DFT results

With DFT (r2SCAN), we obtain for RhGaO₃ in R-3 a volume of 10 Å³/atom. With r2SCAN+rVV10, we obtain for Mn₄ZnS₅ in P3m1 a volume of 21 Å³/atom. With r2SCAN+rVV10, we obtain for CrLiS₂ in I4₁/amd a volume of 15 Å³/atom. Measurements on CrLiS2 (P-3m1) find a volume of 15.57 Å³/atom (diffraction). Calculations on boron thiophosphate in I-4 with BLYP yield a volume of 21 Å³/atom. In experiments on BPS4 (I222), the volume is 22.15 Å³/atom (diffraction). With DFT (r2SCAN), we obtain for NbNi2Rh in Pmmn a volume of 13 Å³/atom. With rev-vdW-DF2, we obtain for Zn₂AsPSe₆ in P31m a volume of 24 Å³/atom. With DFT (r2SCAN), we obtain for Rb2SrTa2O7 in I4/mmm a volume of 15 Å³/atom. Calculations on Hf₂CaS₄ in R-3m with r2SCAN+rVV10 yield a volume of 20 Å³/atom. With DFT (r2SCAN), we obtain for GaBeAu₂Ca in P4/nmm a volume of 19 Å³/atom. Calculations on TlSe-type thallium indium ditelluride with PET-OMAD-S (machine-learned potential) yield a volume of 32 Å³/atom. Experiment gives it a volume of 32.38 Å³/atom (diffraction). Calculations on PaPt5 in F-43m with DFT (r2SCAN) yield a volume of 17 Å³/atom. Calculations on Mn₄LaCsN₄ in P4/mmm with DFT (r2SCAN) yield a volume of 15 Å³/atom. With DFT-LDA, we obtain for anti-CdI2-type silver oxide a volume of 13 Å³/atom. In the lab, Ag2O (Pn-3m) shows a volume of 17.50 Å³/atom (diffraction). With DFT (r2SCAN), we obtain for Co₂GeSi in P2₁ a volume of 11 Å³/atom. With DFT (PBEsol), we obtain for NbMo in Pm-3m a volume of 16 Å³/atom. Calculations on LiTi3Ir2Ga3 in P-62m with DFT (r2SCAN) yield a volume of 15 Å³/atom. Calculations on Hg₂MgTe₃ in P3m1 with PET-OMAD-S (machine-learned potential) yield a volume of 34 Å³/atom. With DFT (PBE), we obtain for ZrHfSr₂O₆ in Fm-3m a volume of 14 Å³/atom. With DFT (r2SCAN), we obtain for Al₃GaZn₂Ti₂ in Cmmm a volume of 15 Å³/atom. Calculations on BiSnAuNi in P2₁/m with DFT (r2SCAN) yield a volume of 21 Å³/atom. Calculations on LaLuTeSe2 in Cmcm with DFT (r2SCAN) yield a volume of 29 Å³/atom. Calculations on BiRbS₂ in R-3m with DFT-LDA yield a volume of 27 Å³/atom. Calculations on WSiC₂ in P3m1 with rev-vdW-DF2 yield a volume of 12 Å³/atom. Calculations on indium monotelluride in Fm-3m with DFT (r2SCAN) yield a volume of 30 Å³/atom. Measurements on InTe (Fm-3m) find a volume of 29.22 Å³/atom (diffraction). With r2SCAN+rVV10, we obtain for barium disilicide in I4₁/amd a volume of 25 Å³/atom. Experimentally, BaSi2 (P-3m1) has a volume of 25.20 Å³/atom (diffraction). With DFT (r2SCAN), we obtain for molybdenum phosphide in P-6m2 a volume of 14 Å³/atom. When MoP (P-6m2) is measured, the volume is 14.35 Å³/atom (diffraction). Calculations on AlNb₁₂SiSb₂ in Fm-3 with DFT (PBEsol) yield a volume of 17 Å³/atom. With PET-OMat-S (machine-learned potential), we obtain for rock-salt sodium chloride (under an applied pressure of 4 GPa) a volume of 20 Å³/atom. Experimentally, NaCl (Fm-3m) at ambient pressure has a volume of 22.43 Å³/atom (diffraction). Calculations on γ-In2Se3 in P61 with DFT (r2SCAN) yield a volume of 30 Å³/atom. In the lab, In2Se3 (P61) shows a volume of 28.22 Å³/atom (diffraction). With GFN1-xTB (tight binding), we obtain for B₃N₂As in I-4m2 a volume of 8 Å³/atom. Calculations on ZrTiCl in P-3m1 with vdW-DF-cx yield a volume of 20 Å³/atom. Calculations on TlMgBi in P4/nmm with SevenNet-0 (machine-learned potential) (remark: doubtful: it relaxed to a cell whose proportions differ from the given one's by over 8%) yield a volume of 32 Å³/atom.